DFT results

Task: estimate the r2SCAN+rVV10 result for rhombohedral La8As3NS3 (space group R-3m).
Answer: E above hull 74 meV per atom, atomisation energy per atom 5.69 eV per atom, total DOS at the Fermi energy 0.48 per eV per atom, bare electronic specific heat coefficient γ 16.9 mJ/(mol K²) and density ρ 5.72 g/cc

Q: What does r²SCAN give for Sc4AsP3 (space group Cmmm)?
A: The E above hull is 4 meV per atom, the atomisation energy per atom is 5.31 eV per atom, the total DOS at the Fermi energy is 0.11 per eV per atom, the bare electronic specific heat coefficient γ is 2.00 mJ/(mol K²) and the density ρ is 3.75 g/cc.

Q: What does r²SCAN give for cubic MnFe7 (space group Im-3m)?
A: The E above hull is 64 meV per atom, the atomisation energy per atom is 4.42 eV per atom, the total DOS at the Fermi energy is 0.59 per eV per atom, the bare electronic specific heat coefficient γ is 11.20 mJ/(mol K²) and the density ρ is 7.64 g/cc.

Q: What does r²SCAN give for tetragonal PdAu6Ga (space group I4/mmm)?
A: The E above hull is 51 meV per atom, the atomisation energy per atom is 3.55 eV per atom, the total DOS at the Fermi energy is 0.28 per eV per atom, the bare electronic specific heat coefficient γ is 5.28 mJ/(mol K²), the density ρ is 16.66 g/cc and the formation energy per atom including spin-orbit coupling is -0.117 eV per atom.

Task: estimate the r2SCAN+rVV10 result for BiIrTe (space group P21/c).
Answer: E above hull 18 meV per atom, atomisation energy per atom 4.49 eV per atom, total DOS at the Fermi energy 0.13 per eV per atom, bare electronic specific heat coefficient γ 0.93 mJ/(mol K²), density ρ 12.05 g/cc and formation energy per atom including spin-orbit coupling -0.234 eV per atom
As measured, BiIrTe (pyrite type, Pa-3) has a density of 12.79 g/cm³ (298 K, X-ray density).

Q: What does r²SCAN give for UWB4 (space group Pbam)?
A: The E above hull is 0.0 meV per atom, the atomisation energy per atom is 6.91 eV per atom, the total DOS at the Fermi energy is 0.38 per eV per atom, the bare electronic specific heat coefficient γ is 5.46 mJ/(mol K²), the density ρ is 12.17 g/cc and the formation energy per atom including spin-orbit coupling is -0.561 eV per atom.

Q: What does r2SCAN+U give for orthorhombic Mn2UPuO8 (space group Cmmm)?
A: The E above hull is 82 meV per atom, the total DOS at the Fermi energy is 0.19 per eV per atom, the bare electronic specific heat coefficient γ is 5.4 mJ/(mol K²), the density ρ is 7.89 g/cc and the DOS(EF) (with SOC) is 0.16 per eV per atom.

Q: What does r²SCAN give for rhombohedral Tl2BiW3O12 (space group R-3m)?
A: The E above hull is 92 meV per atom, the atomisation energy per atom is 5.45 eV per atom, the total DOS at the Fermi energy is 0.16 per eV per atom, the bare electronic specific heat coefficient γ is 6.7 mJ/(mol K²), the density ρ is 7.79 g/cc and the formation energy per atom including spin-orbit coupling is -1.807 eV per atom.

Q: What does r²SCAN give for monoclinic SrZnSn2 (space group P21/m)?
A: The E above hull is 14 meV per atom, the atomisation energy per atom is 2.91 eV per atom, the total DOS at the Fermi energy is 0.23 per eV per atom, the bare electronic specific heat coefficient γ is 2.16 mJ/(mol K²), the density ρ is 5.93 g/cc and the formation energy per atom including spin-orbit coupling is -0.463 eV per atom.

Q: What does r²SCAN give for CrFePt2 (space group I-4m2)?
A: The E above hull is 82 meV per atom, the atomisation energy per atom is 5.21 eV per atom, the total DOS at the Fermi energy is 0.66 per eV per atom, the bare electronic specific heat coefficient γ is 6.20 mJ/(mol K²), the density ρ is 14.51 g/cc and the formation energy per atom including spin-orbit coupling is -0.315 eV per atom.

Q: What does r²SCAN give for cubic CaAuSn (space group F-43m)?
A: The E above hull is 90 meV per atom, the atomisation energy per atom is 3.63 eV per atom, the total DOS at the Fermi energy is 0.69 per eV per atom, the bare electronic specific heat coefficient γ is 4.89 mJ/(mol K²), the density ρ is 7.56 g/cc and the formation energy per atom including spin-orbit coupling is -0.726 eV per atom.

Task: estimate the r²SCAN result for cubic LaFe4P12 (space group Im-3).
Answer: E above hull 0.0 meV per atom, atomisation energy per atom 4.28 eV per atom, total DOS at the Fermi energy 0.41 per eV per atom, bare electronic specific heat coefficient γ 16.7 mJ/(mol K²) and density ρ 5.13 g/cc
Experimentally, it has a Sommerfeld coefficient of 52 mJ/(mol K²) (at low temperatures, by thermal-relaxation calorimetry, on a polycrystal) and a density of 5.08 g/cm³ (X-ray density, X-ray diffraction).

Q: What does r²SCAN give for monoclinic Ca3IrSn3 (space group C2/m)?
A: The E above hull is 0.0 meV per atom, the atomisation energy per atom is 4.02 eV per atom, the total DOS at the Fermi energy is 0.47 per eV per atom, the bare electronic specific heat coefficient γ is 7.70 mJ/(mol K²), the density ρ is 5.94 g/cc and the formation energy per atom including spin-orbit coupling is -0.708 eV per atom.

Q: What does r²SCAN give for orthorhombic FeNi5Ir2 (space group Pbam)?
A: The E above hull is 50 meV per atom, the atomisation energy per atom is 5.30 eV per atom, the total DOS at the Fermi energy is 0.91 per eV per atom, the bare electronic specific heat coefficient γ is 17.20 mJ/(mol K²), the density ρ is 12.91 g/cc and the formation energy per atom including spin-orbit coupling is -0.030 eV per atom.

Task: estimate the r²SCAN result for rhombohedral YMg2Pd4Sn (space group R-3m).
Answer: E above hull 88 meV per atom, atomisation energy per atom 4.13 eV per atom, total DOS at the Fermi energy 0.27 per eV per atom, bare electronic specific heat coefficient γ 5.12 mJ/(mol K²), density ρ 7.97 g/cc and formation energy per atom including spin-orbit coupling -0.722 eV per atom

Q: What does r²SCAN give for monoclinic La6RuIr2 (space group P21/c)?
A: The E above hull is 40 meV per atom, the atomisation energy per atom is 5.43 eV per atom, the total DOS at the Fermi energy is 0.85 per eV per atom, the bare electronic specific heat coefficient γ is 18.00 mJ/(mol K²), the density ρ is 7.89 g/cc and the formation energy per atom including spin-orbit coupling is -0.505 eV per atom.